{"formula": "CsCl-type FeCo", "xc": "r²SCAN", "atomic volume [Å³ per atom]": 11, "experiment": "volume = 11.66 Å³/atom (diffraction)"}
{"formula": "hexagonal magnesium carbodiimide (MgCN2)", "sg": "P63/mmc, no. 194", "case": "Dy on the Mg site, growth conditions most conducive to defect formation", "xc": "r2SCAN with HSE06 band edges", "remark": "further charges may be stable", "defect formation energy at the valence band maximum (q = +1) [eV]": -1.20, "defect formation energy at the valence band maximum (q = 0) [eV]": 2.63, "defect formation energy at the valence band maximum (q = -1) [eV]": 6.43}
{"formula": "rhombohedral CsInCl3", "sg": "R-3, no. 148", "xc": "r²SCAN", "atomic volume [Å³ per atom]": 33}
{"formula": "tetragonal Y2RhIrB2N2", "sg": "P-4m2, no. 115", "xc": "r²SCAN", "real part of the dielectric function at 633 nm": 3.8, "imaginary dielectric function ε2(633 nm)": 11}
{"formula": "monoclinic MnAsO4·H2O", "sg": "C2/c, no. 15", "xc": "r2SCAN+U shifted to the HSE06 gap", "long-wavelength refractive index": 1.80, "optical permittivity ε_opt": 3.24, "RI at 589 nm": 1.84, "static electronic birefringence": 0.170, "birefringence (λ = 589 nm)": 0.188, "Abbe number (νd)": 28}
{"formula": "Fm-3m PtIn2 (111) grown on Pnma Sb2Se3 (100)", "xc": "r2SCAN+rVV10", "remark": "this method failed a lab check: work of separation", "work of separation (WoS) [J/m^2]": 0.57}
{"formula": "monoclinic NbI3Cl", "sg": "C2/m, no. 12", "case": "temperature: 300, mass of: Cl, mass: 126.9", "xc": "Boltzmann equation in r2SCAN+rVV10, with Cl's mass set to 126.9", "average lattice thermal conductivity at room temperature (BTE, r2SCAN) with the atomic mass of one element changed [W/m-K]": 1.35, "lattice thermal conductivity along the most conductive direction at room temperature (BTE, r2SCAN, atomic mass of one element changed) [W/m-K]": 3.08, "lowest directional κL at room temperature (r2SCAN, phonon BTE, mass of one element altered) [W/m-K]": 0.39, "ratio of κph along the most conductive direction to that along the least conductive at room temperature with one element assigned a different mass (Boltzmann transport, r²SCAN meta-GGA)": 7.86, "direction-averaged κL at room temperature without isotope scattering (r2SCAN phonon BTE, modified atomic mass for one element) [W/m-K]": 1.36, "average frequency-normalised phonon broadening at room temperature from Boltzmann transport in r2SCAN with a modified mass for one element [%]": 2.74}
{"formula": "tetragonal V15WFe4", "sg": "P4/mmm, no. 123", "xc": "r²SCAN", "net spin moment μS from a spin-orbit calculation [μB per formula unit]": 0.93}
{"formula": "GaTiSbO6", "sg": "P42nm", "xc": "r²SCAN", "remark": "signs depend on the cell's orientation", "optical-phonon contribution to the Pockels tensor element r33 [pm/V]": -1.48, "optical-phonon contribution to the Pockels tensor element r51 [pm/V]": 0.23, "optical-phonon contribution to the Pockels tensor element r13 [pm/V]": -0.01}
{"formula": "La6IrPt2N", "sg": "P21/c", "xc": "r²SCAN", "Fermi-level DOS including spin-orbit effects [per eV per atom]": 0.79, "atomisation energy per atom including spin-orbit effects [eV/atom]": 5.44}
{"formula": "Eu2ZnSi2O7", "sg": "P-421m", "xc": "r²SCAN", "magnetic moment at the Eu site [μB]": 6.78}
{"formula": "hexagonal CaGa2As2", "sg": "P63/mmc, no. 194", "case": "vacant Ca site, growth conditions most conducive to defect formation", "xc": "r2SCAN with HSE06 band edges", "remark": "further charges may be stable", "defect formation energy at the valence band maximum (q = -2) [eV]": 0.20}
{"formula": "tetragonal ZrPt6Ag", "sg": "P4/mmm, no. 123", "case": "neutral vacant Pt site (next to 2 Ag, 8 Pt and 2 Zr), periodic cell with 32 atoms", "xc": "HSE06", "D(E) averaged from about 0.4 eV below to about 0.4 eV above EF [states/eV per atom]": 0.588}
{"formula": "hexagonal diamond elemental silicon", "case": "-1.5% (0001) biaxial strain", "xc": "SCC-DFTB (tight binding)", "ΔE vs. the undeformed cell [meV/atom]": 6.582, "direction-averaged in-plane stress σip (positive for tension) [GPa]": -3.523}
{"formula": "tetragonal Mn3Ni12In", "sg": "P4/mmm, no. 123", "xc": "r²SCAN", "worst-axis ρ0λ [×10⁻¹⁶ Ω m²]": 18.9, "spin polarization of the current [%]": 49}
{"formula": "Li2Ga7", "sg": "Cm", "xc": "the study of doping limits (r2SCAN, against HSE06's band edges)", "depth of the n-type pinning level below the bottom of the conduction band [eV]": 0.06, "EF − EV at the p-type doping limit [eV]": -0.35}
{"formula": "monoclinic Pb5SnS6", "sg": "P2/m, no. 10", "case": "(110) surface, t_film = 7.2 Å", "xc": "GGA-PBEsol", "surface electron affinity [eV]": 4.1}
{"formula": "P63/mmc V2AlC (0001) grown on P21 HfZrO4 (102) [ferroelectric hafnia (210)]", "xc": "r2SCAN+rVV10", "remark": "this method failed a lab check: work of separation", "work of separation (WoS) [J/m^2]": 1.99}
{"formula": "trigonal KYFeCl6", "sg": "P312, no. 149", "xc": "HSE06", "largest on-site spin moment [μB]": 3.665}
{"formula": "Co8PdS8", "sg": "Fm-3m", "xc": "HSE06", "calculated bandgap [eV]": 0.0}
{"formula": "Ag2ZnSnS3Te", "sg": "Cm", "xc": "MN15", "calculated bandgap [eV]": 2.3}
{"formula": "triclinic Cu2Hg2Ga2TeS5", "sg": "P1, no. 1", "xc": "PET-OMAD-S (machine-learned potential)", "bulk elastic modulus [GPa]": 65}
{"formula": "orthorhombic Cs3TaO2S2", "sg": "Imm2, no. 44", "case": "under an applied pressure of 1.5 GPa", "xc": "GGA-PBEsol", "calculated direct gap Eg,dir [eV]": 3.291}
{"formula": "P63/mmc Cr2AlC (0001) grown on P4/mbm KAlF4 (001)", "xc": "r2SCAN+rVV10", "shortest distance across the interface [Å]": 3.66, "interface dipole potential [eV]": 0.50}